{"compound": "Ge2P2Te", "system": "nanosheet, 2L, θ = 180°, P atop P", "method": "PBE+D3(BJ)", "near-Fermi-level density of states (DOS, window half-width ≈ 0.2 eV) [states/eV per atom]": 0.246, "adhesion energy between the two layers [J/m2]": 1.214}
{"compound": "PtMo", "space_group": "No. 51", "method": "DFT (PBEsol)", "near-Fermi-level density of states (DOS, window half-width ≈ 0.2 eV) [states/eV per atom]": 0.717, "mean Fermi velocity ⟨vF⟩ [10⁵ m/s]": 3.781, "Drude ħω_p (rms average over x, y and z) [eV]": 5.112, "direction-averaged ρλ [10⁻¹⁶ Ω m²]": 9.068}
{"compound": "B2 AgY", "system": "at the lattice parameters of YIn", "method": "DFT-LDA", "near-Fermi-level density of states (DOS, window half-width ≈ 0.2 eV) [states/eV per atom]": 0.663, "mean Fermi velocity ⟨vF⟩ [10⁵ m/s]": 5.344}
{"compound": "Al2GaScP4", "space_group": "No. 123", "method": "revPBE", "near-Fermi-level density of states (DOS, window half-width ≈ 0.2 eV) [states/eV per atom]": 0.278}
{"compound": "NbZr2CN2", "space_group": "No. 164", "method": "DFT (r2SCAN)", "near-Fermi-level density of states (DOS, window half-width ≈ 0.2 eV) [states/eV per atom]": 0.304, "Drude ħω_p (rms average over x, y and z) [eV]": 5.971, "in-plane Drude plasma frequency [eV]": 6.041, "intraband plasma energy for polarisation parallel to the c axis [eV]": 5.828, "direction-averaged ρλ [10⁻¹⁶ Ω m²]": 10.48, "in-plane ρλ product [10⁻¹⁶ Ω m²]": 9.679}
{"compound": "MoHfC", "space_group": "No. 156", "method": "DFT-LDA", "near-Fermi-level density of states (DOS, window half-width ≈ 0.2 eV) [states/eV per atom]": 0.689, "mean Fermi velocity ⟨vF⟩ [10⁵ m/s]": 2.245}
{"compound": "AlB2-type ScB2", "method": "DFT (PBEsol)", "near-Fermi-level density of states (DOS, window half-width ≈ 0.2 eV) [states/eV per atom]": 0.307, "mean Fermi velocity ⟨vF⟩ [10⁵ m/s]": 6.079, "modulus of rigidity (Hill average) [GPa]": 202.3, "isotropic Young's modulus in the Voigt–Reuss–Hill (VRH) scheme [GPa]": 454.3, "C11 [GPa]": 512.4, "C12 [GPa]": 50.41, "measured": "Young's modulus = 480 GPa (experiment quoted from Levchenko et al.)"}
{"compound": "SnCa", "space_group": "No. 63", "system": "at the lattice parameters of BaSn", "method": "DFT (PBEsol)", "near-Fermi-level density of states (DOS, window half-width ≈ 0.2 eV) [states/eV per atom]": 0.512, "mean Fermi velocity ⟨vF⟩ [10⁵ m/s]": 4.208, "Drude ħω_p (rms average over x, y and z) [eV]": 2.704, "direction-averaged ρλ [10⁻¹⁶ Ω m²]": 34.28}
{"compound": "hexagonal NbB2", "system": "+1% strain applied along the [0001] axis", "method": "DFT (r2SCAN)", "near-Fermi-level density of states (DOS, window half-width ≈ 0.2 eV) [states/eV per atom]": 0.333, "mean Fermi velocity ⟨vF⟩ [10⁵ m/s]": 8.532, "Drude ħω_p (rms average over x, y and z) [eV]": 8.711, "in-plane Drude plasma frequency [eV]": 8.630, "intraband plasma energy for polarisation parallel to the c axis [eV]": 8.872, "direction-averaged ρλ [10⁻¹⁶ Ω m²]": 5.958}
{"compound": "ordered AlP0.5As0.5", "space_group": "No. 166", "method": "DFT (r2SCAN)", "near-Fermi-level density of states (DOS, window half-width ≈ 0.2 eV) [states/eV per atom]": 0.287, "mean Fermi velocity ⟨vF⟩ [10⁵ m/s]": 6.886, "modulus of rigidity (Hill average) [GPa]": 53.58, "isotropic Young's modulus in the Voigt–Reuss–Hill (VRH) scheme [GPa]": 136.1, "C11 [GPa]": 170.7, "C12 [GPa]": 63.81}
{"compound": "delta-Al3Pd2", "method": "DFT-LDA", "near-Fermi-level density of states (DOS, window half-width ≈ 0.2 eV) [states/eV per atom]": 0.227}
{"compound": "Sn2Ag", "space_group": "No. 225", "method": "DFT (PBE)", "remark": "doubtful", "near-Fermi-level density of states (DOS, window half-width ≈ 0.2 eV) [states/eV per atom]": 0.570, "mean Fermi velocity ⟨vF⟩ [10⁵ m/s]": 10.04}
{"compound": "MoHfN", "space_group": "No. 156", "system": "at the lattice parameters of HfMoC", "method": "DFT-LDA", "near-Fermi-level density of states (DOS, window half-width ≈ 0.2 eV) [states/eV per atom]": 0.332, "mean Fermi velocity ⟨vF⟩ [10⁵ m/s]": 5.801}
{"compound": "AlTi2C MAX phase", "method": "DFT (PBE)", "near-Fermi-level density of states (DOS, window half-width ≈ 0.2 eV) [states/eV per atom]": 0.346}
{"compound": "Ni3Mg2N", "space_group": "No. 166", "method": "DFT (PBE)", "near-Fermi-level density of states (DOS, window half-width ≈ 0.2 eV) [states/eV per atom]": 0.506}
{"compound": "Ni2Hf", "space_group": "No. 227", "system": "at the lattice parameters of YNi2", "method": "DFT (r2SCAN)", "near-Fermi-level density of states (DOS, window half-width ≈ 0.2 eV) [states/eV per atom]": 0.553, "largest local magnetic moment (spin contribution) [μ_B]": 0.000}
{"compound": "Ta2HfC3", "space_group": "No. 139", "method": "DFT-LDA", "near-Fermi-level density of states (DOS, window half-width ≈ 0.2 eV) [states/eV per atom]": 0.281}
{"compound": "Co2RuMo", "space_group": "No. 123", "system": "at the lattice parameters of TaRuCo2", "method": "DFT (PBEsol)", "near-Fermi-level density of states (DOS, window half-width ≈ 0.2 eV) [states/eV per atom]": 0.984, "mean Fermi velocity ⟨vF⟩ [10⁵ m/s]": 2.927, "largest local magnetic moment (spin contribution) [μ_B]": 0.000, "Drude ħω_p (rms average over x, y and z) [eV]": 4.900, "in-plane Drude plasma frequency [eV]": 4.524, "intraband plasma energy for polarisation parallel to the c axis [eV]": 5.575}
{"compound": "Al3Rh", "space_group": "No. 221", "method": "WC", "near-Fermi-level density of states (DOS, window half-width ≈ 0.2 eV) [states/eV per atom]": 0.310, "mean Fermi velocity ⟨vF⟩ [10⁵ m/s]": 6.251}
{"compound": "MoTiC", "space_group": "No. 156", "method": "PW91", "near-Fermi-level density of states (DOS, window half-width ≈ 0.2 eV) [states/eV per atom]": 0.616, "mean Fermi velocity ⟨vF⟩ [10⁵ m/s]": 2.062}
{"compound": "Ge-I", "method": "DFT (PBE)", "near-Fermi-level density of states (DOS, window half-width ≈ 0.2 eV) [states/eV per atom]": 0.026, "modulus of rigidity (Hill average) [GPa]": 45.03, "isotropic Young's modulus in the Voigt–Reuss–Hill (VRH) scheme [GPa]": 107.9, "C11 [GPa]": 104.3, "C12 [GPa]": 37.19, "C44 [GPa]": 54.86, "measured": "shear modulus = 52 GPa (300 K, sqrt(C44(C11-C12)/2) from single-crystal constants), Young's modulus = 129 GPa, C11 = 128.9 GPa (cubic, single crystal), C12 = 48.3 GPa (diamond, 300 K), C44 = 66.66 GPa (single crystal, 298 K)"}
{"compound": "D03 Cu3Sb", "method": "DFT (PBEsol)", "near-Fermi-level density of states (DOS, window half-width ≈ 0.2 eV) [states/eV per atom]": 0.325, "mean Fermi velocity ⟨vF⟩ [10⁵ m/s]": 6.459}
{"compound": "MnLaPS", "space_group": "No. 129", "system": "12 GPa", "method": "RPBE", "near-Fermi-level density of states (DOS, window half-width ≈ 0.2 eV) [states/eV per atom]": 0.444, "electron spin polarization in an energy window around EF [%]": -1.20, "largest local magnetic moment (spin contribution) [μ_B]": 1.517}
{"compound": "SnCuAg", "space_group": "No. 216", "method": "DFT (PBEsol)", "near-Fermi-level density of states (DOS, window half-width ≈ 0.2 eV) [states/eV per atom]": 0.352, "mean Fermi velocity ⟨vF⟩ [10⁵ m/s]": 11.74, "modulus of rigidity (Hill average) [GPa]": 23.55, "isotropic Young's modulus in the Voigt–Reuss–Hill (VRH) scheme [GPa]": 65.16, "C11 [GPa]": 122.4, "C12 [GPa]": 78.76}
{"compound": "A15 GaNb3", "method": "DFT (PBEsol)", "near-Fermi-level density of states (DOS, window half-width ≈ 0.2 eV) [states/eV per atom]": 1.494}
{"compound": "NiFeB2", "space_group": "No. 31", "system": "(001) in-plane biaxial strain of -2%", "method": "DFT-LDA", "remark": "doubtful", "near-Fermi-level density of states (DOS, window half-width ≈ 0.2 eV) [states/eV per atom]": 0.245}
{"compound": "CsCl-type MgPd", "space_group": "Pm-3m", "method": "DFT (PBEsol)", "near-Fermi-level density of states (DOS, window half-width ≈ 0.2 eV) [states/eV per atom]": 0.450, "mean Fermi velocity ⟨vF⟩ [10⁵ m/s]": 7.835, "Drude ħω_p (rms average over x, y and z) [eV]": 7.611, "direction-averaged ρλ [10⁻¹⁶ Ω m²]": 8.011}
{"compound": "AlCo2Ta", "space_group": "No. 123", "system": "at the lattice parameters of TaRu2Al", "method": "DFT (PBE)", "near-Fermi-level density of states (DOS, window half-width ≈ 0.2 eV) [states/eV per atom]": 0.481, "mean Fermi velocity ⟨vF⟩ [10⁵ m/s]": 3.069, "electron spin polarization in an energy window around EF [%]": 56.75, "largest local magnetic moment (spin contribution) [μ_B]": 1.053, "measured": "unstrained AlCo2Ta (Fm-3m): ordered moment = 0.75 μB (for Co)"}
{"compound": "potarite (HgPd)", "system": "(001)-plane biaxial strain: +4.5%, cell clamped out of plane", "method": "WC", "near-Fermi-level density of states (DOS, window half-width ≈ 0.2 eV) [states/eV per atom]": 0.373, "mean Fermi velocity ⟨vF⟩ [10⁵ m/s]": 7.658, "E_strained − E_unstrained [meV/atom]": 55.94, "mean in-plane stress σ∥ (positive = tensile) [GPa]": 10.11}
{"compound": "Nb3Au", "space_group": "Pm-3n", "method": "DFT (PBE)", "near-Fermi-level density of states (DOS, window half-width ≈ 0.2 eV) [states/eV per atom]": 1.458}
{"compound": "AlNbC2", "space_group": "P3m1", "method": "DFT (PBE)", "near-Fermi-level density of states (DOS, window half-width ≈ 0.2 eV) [states/eV per atom]": 0.160, "mean Fermi velocity ⟨vF⟩ [10⁵ m/s]": 4.074}
{"compound": "MoSi2", "space_group": "P6422", "system": "on the lattice of CrSi2", "method": "DFT (PBE)", "near-Fermi-level density of states (DOS, window half-width ≈ 0.2 eV) [states/eV per atom]": 0.023}